Computed values

PBEsol gives matlockite-type PbFBr a lowest zone-center optical phonon frequency (negative if imaginary) of 41.92 cm^-1, a mean linear thermal expansivity at 300 K of 30.14 ppm/°C, an average Grüneisen parameter at 300 K of 2.175, a constant-pressure heat capacity at 300 K of 76.47 J/(mol K) and a third-law entropy at 298.15 K of 130.26 J/(mol K).

PBEsol gives scheelite-type NaO₄I a lowest zone-center optical phonon frequency (negative if imaginary) of 87.03 cm^-1, a mean linear thermal expansivity at 300 K of 36.13 ppm/°C, an average Grüneisen parameter at 300 K of 1.444, a constant-pressure heat capacity at 300 K of 123.54 J/(mol K) and a third-law entropy at 298.15 K of 149.16 J/(mol K). When it is measured, the linear thermal expansion coefficient is 36.57 10⁻⁶/K (powder, along a, 273 K, lattice parameters against temperature) and the standard entropy is 163 J/(mol K) (298 K).

PET-OMAD-S (machine-learned potential) gives In₃NAs₂ [I-4m2] a lowest zone-center optical phonon frequency (negative if imaginary) of 42.29 cm^-1, a mean linear thermal expansivity at 300 K of 6.649 ppm/°C, an average Grüneisen parameter at 300 K of 0.869, a constant-pressure heat capacity at 300 K of 138.12 J/(mol K) and a third-law entropy at 298.15 K of 207.48 J/(mol K).

PET-OMAD-S (machine-learned potential) predicts that NaHF₂ [R-3m] has a lowest zone-center optical phonon frequency (negative if imaginary) of 153.1 cm^-1, a mean linear thermal expansivity at 300 K of 33.06 ppm/°C, a linear thermal expansion coefficient perpendicular to the c axis at 300 K of 48.87 ppm/°C, a c-axis coefficient of thermal expansion (CTE) at 300 K of 1.460 ppm/°C, an average Grüneisen parameter at 300 K of 1.195 and a constant-pressure heat capacity at 300 K of 71.08 J/(mol K). Measurements on it find a heat capacity of 75 J/(mol K) (298 K).